[r2SCAN] KZnIn6 (P4/mmm, no. 123): product of resistivity and electron mean free path along the least favourable axis = 48.4 ×10⁻¹⁶ Ω m²
[r2SCAN + SOC] orthorhombic FeSe2 (remark: The undoped crystal's own electrons and holes change the coefficient by 10 μV/K or more up to 10¹⁸ per cm³ at 600 K and up to 10¹⁹ at 900 K, and the second set's often at heavier doping and lower temperature too. Those values hang on the gap, and on giving electrons and holes the same relaxation time. r2SCAN usually makes a gap too narrow): thermopower of the undoped material at 600 K assuming DOS-proportional scattering = 429 μV/K, thermopower of the undoped material at 900 K assuming DOS-proportional scattering = 207 μV/K
[PBE+U] monoclinic MoO2 (P21/c, no. 14): magnetic moment per atom = 0.67 Bohr magnetons per atom
[PBEsol] ScAgSeTe (R-3m): atomic volume = 23.8 Å3/atom
[r2SCAN] Sb2O3 (P21/c, no. 14): atomic volume = 18.3 Å3/atom [experimental value: Sb2O3 (Fd-3m): volume = 17.34 Å³/atom (diffraction)]
[r2SCAN+rVV10] amorphous 65Al2O3–35Ta2O5 (mol%) (remark: a learned potential made the glass; this method failed its lab check; its conductivities tend to be low): vibrational thermal conductivity at 600 K in the Allen–Feldman model = 1.03 W/m-K
[LDA] Li2Na2HfTe4 (C222, no. 21): enthalpy of formation = -0.64 eV per atom
[r2SCAN+rVV10] BaTi(BO3)2 (P-31c, no. 163): atomic volume = 11.9 Å3/atom [experimental value: BaTi(BO3)2 (R-3): volume = 11.92 Å³/atom (diffraction)]